| Formula | Symmetry | Case | Theory | Remark | Result | experimental value |
|---|---|---|---|---|---|---|
| GaAlInB2N5 | Cm | -2.4% biaxial strain in the (001) plane | DFT-r2SCAN | - | static dielectric constant 12.7 | - |
| BiPdGd | P4₂/mmc | - | SCAN+rVV10 | doubtful: it includes the strain energy of another functional's geometry | total-energy difference E − E(ordered F4̄3m) 420.2 meV per atom | - |
| IrCuS₂ | R3̄m | - | DFT-r2SCAN | - | principal EFG component V_zz at the Cu site -10.5 ×10²¹ V/m²; (V_xx − V_yy)/V_zz at the Cu site 0.00; magnitude of e²qQ/h at the Cu site 55.8 MHz; Cu NQR frequency ν_NQR (highest line) 27.9 MHz; principal EFG component V_zz at the S site -1.24 ×10²¹ V/m²; (V_xx − V_yy)/V_zz at the S site 0.00 | - |
| AuNa₂AsI₆ | R3 | - | r2SCAN+rVV10 | - | average net Bader charge per Na atom 0.86 e; average net Bader charge per Au atom 0.02 e; average net Bader charge per As atom 0.65 e; average net Bader charge per I atom -0.40 e | - |
| LaAg₂LiCl₆ | R3 | - | r2SCAN + SOC | - | VB spin splitting 10 meV; VB spin-splitting coefficient α 0.12 eV Å; conduction-electron spin splitting 0.00 meV | - |
| Zn₂AuMg | Pmmn | - | DFT-r2SCAN | - | interband contribution to ε_2 at 0.5 eV 56; interband contribution to ε_2 at 0.75 eV 74; interband contribution to ε_2 at 1 eV 48; interband contribution to ε_2 at 1.25 eV 29; interband contribution to ε_2 at 1.5 eV 22; interband contribution to ε_2 at 2 eV 27 | - |
| (C₂H₁₀N₂)(C₄H₂O₄) | P1̄ | - | r2SCAN+rVV10 | - | convex hull distance ΔE_hull 125 meV per atom; cohesive energy E_c 4.48 eV per atom; volumetric mass density 1.54 g/cm³ | - |
| FeNiCuTe₃ | P2₁/m | - | r2SCAN+rVV10 | - | basal spacing of the crystal 6.65 Å; d_min (interlayer, atom to atom) 3.77 Å | - |
| 4H-SiC | P6₃mc | point defect N(C), site 2b at 1/3 2/3 0.44, in the growth that favours it most | r2SCAN with HSE06 band edges | further charges may be stable | formation energy (E_F = E_g/2) 0.27 eV | - |
| CoRhIr2 | C2/m | - | DFT-r2SCAN | - | NN Co–Ir separation 2.64 Å; NN Rh–Ir separation 2.66 Å | - |
| C₁₂H₂₄Br₂CaN₆O₇ | C2 | - | r2SCAN+rVV10 | - | convex hull distance ΔE_hull 126 meV per atom; cohesive energy E_c 4.48 eV per atom; volumetric mass density 1.82 g/cm³ | - |
| Pd₂CdCa₂ | C2/m | - | DFT-r2SCAN | - | length of lattice vector a 7.391 Å; lattice constant b 8.600 Å; length of lattice vector c 4.463 Å; volumetric mass density 5.950 g/cm³; mean nearest-neighbour distance 2.841 Å; average distance from Cd to its 4 nearest neighbors 2.741 Å | - |
| CaHgPb | P63/mmc | - | DFT-r2SCAN | - | average volume per atom 28.5 Å3/atom | volume = 25.62 Å³/atom (diffraction) |
| K2CdO2 | Pbcn | K vacancy | r2SCAN with HSE06 band edges | further charges may be stable | charge-state transition level (0/-) referenced to the VBM 1.04 eV; charge-state transition level (0/-) under the CBM 1.69 eV | - |
| Sc₂O₂Se | P6₃/mmc | - | DFT-r2SCAN | - | r2SCAN phonon thermal conductivity in the a direction at 300 K from Boltzmann transport theory 13.48 W/(m·K); BTE-calculated b-direction phonon thermal conductivity κ_ph at 300 K in r2SCAN 13.48 W/(m·K); κ_L along c at 300 K (r2SCAN-BTE) 12.74 W/(m·K); phonon mean free path at which the normalized cumulative κ_L reaches 0.5 (BTE with r2SCAN, T = 300 K) 26.3 nm; isotopically pure average lattice thermal conductivity at 300 K (r2SCAN, BTE) 13.66 W/(m·K); proportion of the scattering of heat-conducting phonons due to four-phonon processes at 300 K with the r²SCAN meta-GGA 4.14 % | - |
| orthorhombic MgSiN2 | Pna21 | -1.2% uniaxial strain along [100] | DFT-r2SCAN | - | static dielectric constant 8.3 | unstrained MgSiN2 (Pna21): static permittivity = 9.5 (powder) |
| C5H3Cl2HgI2N | C2/c | - | r2SCAN+D3(BJ) | - | ΔE_f -0.20 eV per atom | - |
| ErBi2O4Cl | P4/mmm | interstitial H, in the growth that favours it most | r2SCAN with HSE06 band edges | - | charge-state +1 formation energy (E_F at the VB maximum) -0.97 eV; charge-state 0 formation energy (E_F at the VB maximum) 1.47 eV; charge-state -1 formation energy (E_F at the VB maximum) 4.67 eV | - |
| ZnMgO₂ | Cmmm | +1.5% biaxial strain in the (001) plane | rigid-ion Morse (force field) | - | average volume per atom 12.5 Å3/atom | - |
| WMo5Al2 | P-4m2 | - | DFT-r2SCAN | - | Fermi-level density of states g(E_F) in the presence of SOC 0.44 per eV per atom | - |
| Pt₂Ta | Cmcm | +0.75% uniaxial strain along [100] | MACE-MPA-0 (machine-learned potential) | - | wavenumber of the lowest-lying optical phonon at the Brillouin zone centre (negative if imaginary) 50.34 cm-1 | - |
| Al₃InAs₂Sb₂ | R3m | on the lattice of InAl3P2Sb2 | DFT-PBEsol | - | calculated direct gap E_g,dir 0.570 eV | - |
| GaAlCr₅Mo | P4̄m2 | 2 + 2 superlattice | LAK | - | electronic density of states near the Fermi level (within about 0.4 eV) 0.622 states/eV per atom | - |
| Bi₂CdSrRb₂ | Pmc2₁ | - | r2SCAN+rVV10 | - | convex hull distance ΔE_hull 0.0 meV per atom; cohesive energy E_c 2.34 eV per atom; volumetric mass density 5.95 g/cm³; formation energy E_f calculated with spin–orbit coupling (SOC) -0.654 eV per atom | - |
| Ni₃B/6H-SiC(0001̄) interface | - | - | r2SCAN with HSE06 band edges | this method failed its lab check | Schottky barrier height for electrons 1.00 eV; Schottky barrier height for holes 1.91 eV | - |
| HfPt6Cu5 | Cmmm | - | DFT-r2SCAN | - | density of states at the Fermi energy 0.35 per eV per atom | - |
| C₂₀H₂₀CuF₆N₄P | I4̄ | - | r2SCAN+rVV10 | - | convex hull distance ΔE_hull 195 meV per atom; cohesive energy E_c 4.90 eV per atom; volumetric mass density 1.72 g/cm³ | - |
| In₃TiN₄ | Pm | - | PBEsol+DMFT | - | max. long-lived d moment (PM state) 0.170 μB; largest equal-time local magnetic moment of any d shell 1.316 μB; quasiparticle mass enhancement factor m*/m_b 1.150 | - |
| amorphous S₀.₅Te₀.₃₇Sb₀.₀₈Ge₀.₀₅ | - | - | r2SCAN with HSE06's shift | a learned potential made the glass | index of refraction at 1550 nm 3.593 | - |
| TiSn3O8 | Immm | +2% biaxial strain in the (001) plane | DFT-r2SCAN | - | average volume per atom 12.1 Å3/atom | - |
| Mn₄MgO₈ | R3̄m | - | r2SCAN+U | - | bulk-to-shear modulus ratio 1.54; longitudinal sound velocity 6.83 km/s; transverse sound velocity 4.03 km/s; average elastic wave velocity v_m 4.47 km/s; Debye temp. 594 K; κ_min 1.7 W/(m·K) | - |
| KBOF₂ | P2₁/c | - | DFT-r2SCAN | - | CB effective mass m_e* at 5° from the a* direction 0.59 m_e; effective electron mass in the b direction 0.61 m_e; electron effective mass at 5° from the c axis 0.62 m_e | - |